Q: What does r2SCAN meta-GGA give for DyPtIn (space group P-62m)?
A: The V/N is 21.5 Å3/atom.
Experiment gives it a volume of 21.29 Å³/atom (diffraction).

Q: What does DFT-LDA give for platinum monoboride (space group Cmcm)?
A: The V/N is 10.5 Å3/atom.
Experimentally, PtB (P63/mmc) has a volume of 9.91 Å³/atom (diffraction).

Task: estimate the rVV10 result for C10H8N2S (space group P-1) (external pressure of 4.5 GPa).
Answer: electron effective mass 2.43 mₑ

Task: estimate the r2SCAN meta-GGA result for Ag3GeP7 (space group P21/m) (at 600 K).
Answer: phonon thermal conductivity along the a axis 1.3 W/m-K, κ_L along b 1.2 W/m-K and lattice thermal conductivity along [001] 1.0 W/m-K

Task: estimate the PET-OMat-S (machine-learned potential) result for Fe5PtPdNi3 (space group Amm2).
Answer: bulk modulus B_0 158 GPa

Task: estimate the r²SCAN+rVV10 result for amorphous Ge44Sb24Se32 (remark: a learned potential made the glass).
Answer: mass density (ρ) 5.24 g/cm3

Task: estimate the r2SCAN meta-GGA result for PbU2S5 (space group P21/c).
Answer: electron DOS mass m_de 11 mₑ, effective density of states in the conduction band at 300 K 8.6e+20 cm⁻³, gap to the next-higher conduction band in the same spin channel 0.00 eV, separation between the spin-up and spin-down conduction band minima 0.82 eV, valence-band hole effective mass 4.5 mₑ and DOS effective mass m*_DOS (holes) 6.3 mₑ

Task: estimate the r2SCAN meta-GGA result for Y2InN (space group Cmcm).
Answer: fractional change in magnetic moment per fractional change in volume 0.15 and bulk modulus 91.0 GPa

Q: What does DFT (PBEsol) give for a (100)-oriented surface of Li2TlAsS4 (space group I-42m) (6.6 Å thick film)?
A: The surface EA is 4.25 eV.

Q: What does r²SCAN+rVV10 with HSE06 band edges give for F-43m TiCoSb(110) on F-43m BN(110)?
A: The valence-band edge of TiCoSb above that of BN is 1.81 eV and the conduction-band edge of TiCoSb above that of BN is -2.59 eV.

Q: What does r2SCAN meta-GGA give for Pd6Cu5In (space group Cmmm)?
A: The Pd-4d N(E_F) per eV per Pd atom is 0.13, the Cu-3d N(E_F) per eV per Cu atom is 0.13, the In-5s N(E_F) per eV per In atom is 0.065 and the In-5p N(E_F) per eV per In atom is 0.27.

Q: What does r2SCAN meta-GGA give for Ba2InTiO6 (space group Fm-3m)?
A: The Ba-5d N(E_F) per eV per Ba atom is 0.038, the In-5s N(E_F) per eV per In atom is 0.001, the In-5p N(E_F) per eV per In atom is 0.023, the Ti-3d N(E_F) per eV per Ti atom is 0.021 and the O-2p N(E_F) per eV per O atom is 0.92.

Task: estimate the HSE06 hybrid DFT result for scheelite-type scandium vanadate.
Answer: length of lattice vector a 4.848 Å, unit-cell parameter c 10.65 Å, calculated density 4.241 g/cm3, ⟨d_NN⟩ 1.797 Å, minimum first-shell distance around O 1.717 Å and longest O bond length in the first coordination shell 1.717 Å
In the lab, ScVO4 (I41/amd) shows a density of 3600 kg/m³.

Task: estimate the DFT (PBEsol) result for Ru3Pt2PdNi6 (space group Pmm2) (in the unit cell of Fe3Pt2PdNi6).
Answer: ⟨d_NN⟩ 2.520 Å and average Ru-site bond length (12 nearest neighbors) 2.562 Å

Task: estimate the r2SCAN meta-GGA result for Sc6Ga5Al (space group Immm).
Answer: Drude plasma energy ħΩ_p 3.52 eV, rms Fermi velocity ⟨v_F²⟩^(1/2) 4.77 ×10⁵ m/s, figure of merit ρ_0λ 21.8 ×10⁻¹⁶ Ω m², smallest intraband plasma frequency 3.37 eV, maximum plasma frequency 3.60 eV and product of resistivity and electron mean free path along the most favourable axis 21.2 ×10⁻¹⁶ Ω m²

Task: estimate the r2SCAN meta-GGA result for Rh8Pt (space group I4/mmm).
Answer: real dielectric function ε_1(633 nm) -38 and absorptive part ε_2 of the complex permittivity for 633 nm light 33